1. MgBaGe (P4/nmm): r2SCAN ρ 4.51 g/cm^3, decomposition energy ΔEd (compound minus competing phases) -102 meV/atom, cohesive energy Ec 3.19 eV/atom, Fermi-level density of states 0.08 per eV per atom [expt.: density = 4.54 g/cm³ (anti-PbFCl type, directly measured density)]
2. L12 ScAl3 (Pm-3m): PBE+D2 density of electronic states g(E) within roughly 0.2 eV on either side of the Fermi level 0.323 states/eV per atom, Fermi-surface average of vF 7.255 10⁵ m/s
3. W₂NbTa₂C₅ (R3̄m), -3% (0001) biaxial strain: PBEsol strain along the (0001) plane normal 2.498 %
4. Fe₅Li₃O₈ (C2/m), start: HSE06: spin-polarised G₀W₀@HSE06 (with PBEsol+U's spin-orbit coupling added) exchange splitting of the conduction band minimum from G0W0 on top of HSE06 including spin-orbit coupling 2.87 eV, energy of the lowest unoccupied d state above the CBM (G0W0 on HSE06, with SOC) 0.00 eV
5. ScLaO₃ (P6̄m2): PBEsol harmonic average of the effective mass of holes over crystal directions 1.489 m₀, arithmetic mean of the Voigt and Reuss shear moduli 37.38 GPa, Young's modulus E in the Hill approximation 101.3 GPa, elastic stiffness constant C11 157.1 GPa, elastic stiffness constant C12 103.9 GPa
6. KIO₃ (P6₃): r2SCAN calculated minimum direct band gap 4.94 eV [expt.: KIO3 (P1): optical gap = 4.02 eV (single crystal, 298 K, optical absorption edge)]
7. AuCsF₄ (Pm3̄m): r2SCAN ρ 3.58 g/cm^3, decomposition energy ΔEd (compound minus competing phases) 51 meV/atom, cohesive energy Ec 3.19 eV/atom
8. In₂CuPtMg₂ (Fdd2): PBE ρ 7.62 g/cm^3, decomposition energy ΔEd (compound minus competing phases) 32 meV/atom, cohesive energy Ec 3.11 eV/atom, Fermi-level density of states 0.41 per eV per atom
9. TiTaCN (P4/mmm): MACE-MPA-0 (machine-learned potential) frequency of the lowest Γ-point optical mode (negative values denote imaginary frequencies) 142.4 1/cm
10. GaYN₂ (P3m1), -2% (0001) biaxial strain: HSE06@PBE calculated lowest direct band-gap energy E_dir 2.528 eV
11. MnCd₃Se₄ (P4̄3m): r2SCAN+rVV10 calculated minimum direct band gap 1.23 eV
12. Mn₃O₄ (I4₁/a): PBE magnetic moment 0.4 μ_B/atom [expt.: Mn3O4 (body-centred tetragonal, I41/amd): saturation moment per atom = 0.264 μB (0 K)]
13. Sc2CCl2 (R-3m): vdW-DF3-opt2 average volume per atom 18 Å³/atom
14. β-AlLi, P = 20 GPa: PBEsol electron mean free path at 300 K 16.31 nm
15. PdW₆Ta₁₀Se₂ (I4/mmm): r2SCAN ρ 15.81 g/cm^3, decomposition energy ΔEd (compound minus competing phases) 43 meV/atom, cohesive energy Ec 7.41 eV/atom, Fermi-level density of states 0.57 per eV per atom
16. Mn₂Ba₅Te₂F₁₀ (R3̄m): r2SCAN with spin-orbit coupling, self-consistent magnetic anisotropy constant K (r²SCAN, self-consistent) -0.41 MJ/m³, MCA energy per magnetic atom calculated self-consistently with r²SCAN -0.552 meV
17. Nb₂NiO₆ (P4₂/mnm): r2SCAN+U enthalpy of formation -2.6 eV/atom
18. HgF2 (Fm-3m): r2SCAN average volume per atom 14 Å³/atom [expt.: volume = 14.17 Å³/atom (diffraction)]
19. Mo₂WZrSi₄ (Pmm2), point defect Ta_W, 1-in-4 replacement: r2SCAN length of lattice vector a 3.170 Å, b-axis lattice constant 7.594 Å, lattice constant c 5.210 Å, mean dopant-site bond length (CN = 6) 2.604 Å, volume change per atom 0.027 %
20. SrAlSn (P-6m2): r2SCAN magnetic moment 0.0 μ_B/atom
21. Y-doped Pd Σ11(113) grain boundary: PBE grain boundary energy 0.184 J/m², strengthening/embrittling energy (positive if embrittling) 0.057 eV per solute, segregation energy of the most weakly bound solute -0.309 eV, grain boundary excess length 0.732 Å
22. PbRb₂Cl₆ (Fm3̄m): PET-OMAD-S (machine-learned potential) average volume per atom 30 Å³/atom [expt.: volume = 29.63 Å³/atom (diffraction)]
23. AgSbI4 (C2/m): HSE06+D3 calculated band gap 1.9 eV
24. zinc-blende ZnS (F-43m): AM05 arithmetic mean of the Voigt and Reuss shear moduli 35.20 GPa, Young's modulus E in the Hill approximation 91.39 GPa, elastic stiffness constant C11 104.4 GPa, elastic stiffness constant C12 60.94 GPa, elastic stiffness constant C44 48.61 GPa [expt.: shear modulus = 30.9 GPa (isotropic average of measured elastic constants), Young's modulus = 74.5 GPa (zinc blende), C11 = 104.62 GPa (cubic, single crystal, 298 K, constant E), C12 = 63 GPa (zincblende, 298 K), C44 = 43.6 GPa (sphalerite, single crystal, 298 K)]